Task: estimate the r2SCAN+U result for Cs2UCl5F in Cm (remark: has imaginary modes; without LO-TO splitting).
Answer: maximum zone-center phonon frequency (no LO-TO splitting) 500 cm⁻¹

Q: What does DFT (PBEsol) give for Zn4S2SeTe in P3m1 (remark: without LO-TO splitting)?
A: The maximum zone-center phonon frequency (no LO-TO splitting) is 328 cm⁻¹.

Task: estimate the hybrid DFT (HSE06) result for Ba2AgCuS4 in C2/m (on the lattice of Sr2AgCuS4) (remark: without LO-TO splitting).
Answer: maximum zone-center phonon frequency (no LO-TO splitting) 362 cm⁻¹

Task: estimate the DFT (PBEsol) result for Bi2VSbO8 in I-4 (remark: without LO-TO splitting).
Answer: maximum zone-center phonon frequency (no LO-TO splitting) 774 cm⁻¹

Q: What does DFT (r2SCAN) give for Ca4Ti3O10 in Pbca (remark: without LO-TO splitting)?
A: The maximum zone-center phonon frequency (no LO-TO splitting) is 807 cm⁻¹.

Q: What does PET-OMat-S (machine-learned potential) give for Fe12NiPd3 in Pm-3m (remark: without LO-TO splitting)?
A: The maximum zone-center phonon frequency (no LO-TO splitting) is 271 cm⁻¹.

Q: What does DFT (PBEsol) give for ScTi3Ag4 in I4mm (remark: without LO-TO splitting)?
A: The maximum zone-center phonon frequency (no LO-TO splitting) is 280 cm⁻¹.

Experimentally, FeGe (cubic B20, P213) has a highest zone-centre phonon of 290 cm⁻¹ (single crystal, far-infrared reflectivity).
Task: estimate the DFT (r2SCAN) result for iron germanide in C2/m (remark: without LO-TO splitting).
Answer: maximum zone-center phonon frequency (no LO-TO splitting) 301 cm⁻¹

Q: What does PET-MAD-S 1.6 (machine-learned potential) give for BaB2SiTe6 in P1 (remark: without LO-TO splitting)?
A: The maximum zone-center phonon frequency (no LO-TO splitting) is 541 cm⁻¹.

In the lab, unstrained Si3N4 (P63/m) shows a highest zone-centre phonon of 1047 cm⁻¹ (Raman).
Q: What does DFT (PBEsol) give for gamma-Si3N4 in Fd-3m (+1.8% shear strain between [001] and [110]) (remark: without LO-TO splitting)?
A: The maximum zone-center phonon frequency (no LO-TO splitting) is 955 cm⁻¹.

Q: What does vdW-DF3-opt1 give for TaPt2Al in P4/mmm (remark: without LO-TO splitting)?
A: The maximum zone-center phonon frequency (no LO-TO splitting) is 307 cm⁻¹.

Task: estimate the MACE-MPA-0 (machine-learned potential) result for Cd4SnGeO8 in C2/m (+1.5% biaxial strain in the (010) plane) (remark: without LO-TO splitting).
Answer: maximum zone-center phonon frequency (no LO-TO splitting) 584 cm⁻¹

Q: What does hybrid DFT (HSE06) give for CaMnF6 in R-3 (+1.5% biaxial strain in the (0001) plane) (remark: without LO-TO splitting)?
A: The maximum zone-center phonon frequency (no LO-TO splitting) is 656 cm⁻¹.

Q: What does hybrid DFT (HSE06) give for RuCu3 in P-6m2 (remark: without LO-TO splitting)?
A: The maximum zone-center phonon frequency (no LO-TO splitting) is 231 cm⁻¹.

Task: estimate the SevenNet-l3i5 (machine-learned potential) result for NaBaVF6 in P312 (remark: without LO-TO splitting).
Answer: maximum zone-center phonon frequency (no LO-TO splitting) 503 cm⁻¹

Q: What does PET-MAD-S 1.6 (machine-learned potential) give for NiAs-type ScTe in P63/mmc (+1.5% uniaxial strain along [11-20]) (remark: without LO-TO splitting)?
A: The maximum zone-center phonon frequency (no LO-TO splitting) is 213 cm⁻¹.